BiCuOSe in P4/nmm
functional: DFT-PBE
longitudinal sound speed cl: 3.65 km s⁻¹
transverse speed of sound: 1.85 km s⁻¹
Debye temperature TD: 235 K
observed: longitudinal speed of sound = 3290 m/s, transverse speed of sound = 1900 m/s (298 K), Debye temperature = 243 K (298 K, from elastic constants)

amorphous Si91B9 oxynitride with 71% N
functional: r²SCAN+rVV10
remark: a learned potential made the glass
speed of sound (longitudinal): 9.26 km s⁻¹
vT: 5.35 km s⁻¹

a-Si20.6B11.8Mg4.4O63.2
functional: r²SCAN+rVV10
remark: a learned potential made the glass
speed of sound (longitudinal): 5.18 km s⁻¹
vT: 3.06 km s⁻¹

rock-salt RbBr in Fm-3m
functional: rev-vdW-DF2
longitudinal sound speed cl: 2.67 km s⁻¹
transverse speed of sound: 1.46 km s⁻¹
Debye temperature TD: 132 K
observed: longitudinal speed of sound = 2.591 km/s (isotropic speed), transverse speed of sound = 1.382 km/s (NaCl structure, polycrystal, derived from elastic constants and density, VRH average), Debye temperature = 131 K (calorimetric, low-temperature limit)

rock-salt RbI in Fm-3m
functional: MS2
longitudinal sound speed cl: 2.27 km s⁻¹
transverse speed of sound: 1.24 km s⁻¹
Debye temperature TD: 106 K
observed: longitudinal speed of sound = 2.245 km/s (298 K), transverse speed of sound = 1.16 km/s (B1, polycrystal), Debye temperature = 107.3 K (rock salt, 295 K, from elastic constants, Hill average of measured single-crystal constants, ultrasonic pulse)

Ti2AlC MAX phase in P6_3/mmc
functional: MS2
longitudinal sound speed cl: 8.81 km s⁻¹
transverse speed of sound: 5.56 km s⁻¹
Debye temperature TD: 760 K
observed: longitudinal speed of sound = 8500 m/s, or 8.5 km/s (211 MAX phase), transverse speed of sound = 5.3 km/s (by ultrasonic pulse echo, on a polycrystal), Debye temperature = 746 K (211 MAX phase, calorimetric)

a-Si27.2Al10.4B2.4O33N27
functional: r²SCAN+rVV10
remark: a learned potential made the glass
speed of sound (longitudinal): 8.22 km s⁻¹
vT: 4.68 km s⁻¹

a-Si24.3La9.7B6.5O32.7N26.8
functional: r²SCAN+rVV10
remark: a learned potential made the glass
speed of sound (longitudinal): 6.05 km s⁻¹
vT: 3.26 km s⁻¹